{"formula": "β-BeO", "case": "uniaxial strain ε = +1.5% along [100]", "xc": "r2SCAN", "V/N [Å³/atom]": 7, "measured": "unstrained BeO (P42/mnm): volume = 6.97 Å³/atom (diffraction)"}
{"formula": "ZnF2", "sg": "R-3m", "xc": "r²SCAN+D3(BJ)", "V/N [Å³/atom]": 11, "measured": "ZnF2 (P42/mnm): volume = 11.56 Å³/atom (diffraction)"}
{"formula": "Co2Ti3VP6O24", "sg": "No. 1", "xc": "r²SCAN+U", "V/N [Å³/atom]": 12}
{"formula": "Co4HfGe6", "sg": "No. 121", "case": "uniaxial strain ε = -0.5% along [110]", "xc": "MACE-MPA-0 (machine-learned potential)", "V/N [Å³/atom]": 15}
{"formula": "Ga3Zn2Ca2", "sg": "No. 12", "xc": "r2SCAN", "V/N [Å³/atom]": 20}
{"formula": "Hg2PbZn3S6", "sg": "No. 1", "xc": "PBEsol", "V/N [Å³/atom]": 23}
{"formula": "FeY6Ge2", "sg": "No. 189", "xc": "r2SCAN", "V/N [Å³/atom]": 26}
{"formula": "In7BiSb2Te6", "sg": "No. 156", "xc": "HSE06", "V/N [Å³/atom]": 38}
{"formula": "C10H4BrFO3", "sg": "No. 19", "xc": "r²SCAN+rVV10", "V/N [Å³/atom]": 11}
{"formula": "ordered SrMgGe0.5Si0.5", "sg": "No. 187", "xc": "r2SCAN", "V/N [Å³/atom]": 27}
{"formula": "Pu3HgTl4O12", "sg": "No. 229", "xc": "r2SCAN", "V/N [Å³/atom]": 16}
{"formula": "AgTlSeS", "sg": "No. 24", "xc": "r²SCAN+rVV10", "V/N [Å³/atom]": 27}
{"formula": "Pu3ThK4Se8", "sg": "No. 166", "xc": "r²SCAN+rVV10", "V/N [Å³/atom]": 30}
{"formula": "Be2Sc2Al4O11", "sg": "C2/c", "xc": "r2SCAN", "V/N [Å³/atom]": 9}
{"formula": "PdLiP", "sg": "No. 216", "xc": "r2SCAN", "V/N [Å³/atom]": 15}
{"formula": "rocksalt BaO", "sg": "No. 225", "case": "+2.4% isotropic strain within the (001) plane", "xc": "PBEsol", "V/N [Å³/atom]": 21}